r²SCAN+rVV10 predicts that the Mössbauer hyperfine parameters of 119Sn in Se3 Sn4 Te1 (space group Pm) has a mean isomer shift δ with respect to CaSnO3 or SnO2 of 3.59 mm/s. DFT-r2SCAN predicts that Al1 Ga1 Mg1 S4 (space group I-4) (remark: without LO-TO splitting) has a highest Γ-point phonon frequency of 448 cm^-1. DFT-r2SCAN gives Co4 Ga1 La1 (space group P-6m2) an ε2 at 0.5 eV excluding the intraband (Drude) term of 88, an ε2 at 0.75 eV excluding the intraband (Drude) term of 62, an ε2 at 1 eV excluding the intraband (Drude) term of 45, an ε2 at 1.25 eV excluding the intraband (Drude) term of 31, an ε2 at 1.5 eV excluding the intraband (Drude) term of 25 and an ε2 at 2 eV excluding the intraband (Drude) term of 18. DFT-r2SCAN gives Au1 C1 Hf2 (space group Cmcm) a magnetic moment of 0.00 μB/atom. DFT-r2SCAN gives the (110) Hg1 Si1 Te4 Tl2 surface (space group I-42m) a surface energy per unit area of 0.15 J/m². DFT-r2SCAN predicts that Al7 Ca2 Cu1 (space group P-4m2) has an unsigned quadrupole coupling constant (QCC) of Cu of 8.80 MHz and a highest pure quadrupole resonance frequency of copper of 4.40 MHz. DFT-HSE06 gives Ba2CdWO6 (space group I4/m) (at 4 GPa) (remark: without LO-TO splitting) a highest Γ-point phonon frequency of 871 cm^-1. Experimentally, Ba2CdWO6 (Fm-3m) at ambient pressure has a highest zone-centre phonon of 845 cm⁻¹ (powder, Raman). r²SCAN+rVV10 gives a film of cubic ScPd3(100) on monoclinic Co2Al9(001) an interface separation energy of 5.12 J/m², a minimum atom–atom distance between film and substrate of 2.49 Å and a contact potential difference of 0.620 eV. rVV10 predicts that C46H44N6Se2 (space group P-1) has a ρ_calc of 1.468 g/cm³, a mean nearest-neighbour (NN) spacing of 1.162 Å, a lattice parameter a of 9.604 Å, a b lattice parameter of 9.994 Å, a unit-cell parameter c of 10.89 Å and an average first-shell bond length around the Se site of 1.829 Å. DFT-r2SCAN predicts that Cd1 Ga2 P4 Si1 (space group I-4) has a calculated min. direct gap of 1.43 eV. DFT-r2SCAN gives K2Hg(BrO3)2(NO3)2 (space group Pnnm) a ρ_calc of 3.81 g/cm³. DFT-r2SCAN predicts that the (001) Cu1 Hf1 Si1 surface (space group Pnma) has a vacuum work function of 4.56 eV. DFT-r2SCAN predicts that Ge1 Hg2 P4 Si1 (space group I-4) has a cell volume per atom of 21.8 Å³ per atom. DFT-r2SCAN gives the (001) K1 Mg1 P1 surface (space group P4/nmm) (K-terminated, with P beneath, from the bulk band edges) a surface ionization potential (IP) of 1.99 eV. HSE06+SOC gives electrons in the conduction band of Ba1 Hf1 O6 Sr1 Zr1 (space group P21) a Seebeck coefficient at 900 K and a carrier concentration of 1e+18 cm⁻³ of -680 uV/K, a Seebeck coefficient at 900 K and a carrier concentration of 1e+19 cm⁻³ of -482 uV/K, a Seebeck coefficient at 900 K and a carrier concentration of 1e+20 cm⁻³ of -292 uV/K and a Seebeck coefficient at 900 K and a carrier concentration of 1e+21 cm⁻³ of -133 uV/K. DFT-r2SCAN gives Am3 Ga4 La1 O12 (space group Pm) a valence band edge splitting ΔEv between spin channels of 2.18 eV and an energy of the other spin channel's band edge above the conduction band minimum of 2.04 eV. DFT-r2SCAN gives Mo1 Sc1 Si1 (space group Pnma) an elastic stiffness constant C11 of 262 GPa, an elastic stiffness constant C12 of 111 GPa, an elastic stiffness constant C13 of 82.8 GPa, an elastic stiffness constant C22 of 212 GPa, an elastic stiffness constant C23 of 96.2 GPa and an elastic stiffness constant C33 of 308 GPa. r²SCAN with HSE06 band edges predicts that a S atom occupying an O lattice site in alpha-lithia (defect formation energy minimized over growth conditions) has a formation energy (charge +1, Fermi level at VBM) of 0.92 eV and a formation energy (charge 0, Fermi level at VBM) of 2.05 eV. SCAN predicts that calcium selenate (space group I41/a) (with the lattice vectors of CaMoO4) has an electron effective mass of 0.53 mₑ. r²SCAN+D4 predicts that Cd5 Hg1 Se3 Te3 (space group P3m1) has an electron effective mass of 0.06 mₑ. DFT-HSE06 gives C6H18CoHgN4Sb2Se5 (space group P-1) a calculated monolayer band gap of 2.19 eV. SevenNet-l3i5 (machine-learned potential) gives Fe4 Ni1 (space group I4/m) (remark: without LO-TO splitting) a highest Γ-point phonon frequency of 231 cm^-1. HSE06+SOC predicts that electrons in the conduction band of Na1 P1 Pd1 S4 (space group I4/mcm) has a Seebeck coefficient at 300 K and a carrier concentration of 1e+18 cm⁻³ of -540 uV/K, a Seebeck coefficient at 300 K and a carrier concentration of 1e+19 cm⁻³ of -344 uV/K, a Seebeck coefficient at 300 K and a carrier concentration of 1e+20 cm⁻³ of -165 uV/K and a Seebeck coefficient at 300 K and a carrier concentration of 1e+21 cm⁻³ of -44 uV/K. PBEsol+DMFT at 600 K with a fixed double counting gives Al1 Fe6 Ge1 (space group P4/mmm) (double counting: fixed, bands: pbesol, kelvin: 600) a magnetic-ion contribution to the states at the poorer edge of the DMFT gap (0 if there is no gap or a wide band sets it) of 0.00 % and a mean persistent Fe moment (DMFT) of 1.53 μ_B.